CIN in No. 160, pressurized to 1 GPa / DD-RSH-CAM / calculated minimum direct band gap: 7.210 eV
Cd2Zn3S2Se3 in Imm2, -0.75% uniaxial strain along [010] / HSE06 / calculated minimum direct band gap: 2.018 eV
beta-cristobalite-type germanium dioxide in No. 122 / GW (G₀W₀@r²SCAN) / calculated minimum direct band gap: 7.150 eV [experiment: GeO2 (rutile, P42/mnm): band gap = 4.6 eV (single crystal, spectroscopic ellipsometry)]
MgSiO3 in R32 / HSE06 / calculated minimum direct band gap: 7.395 eV [experiment: MgSiO3 (enstatite, Pbca): band gap = 8.8 eV (300 K, normal-incidence specular reflectance)]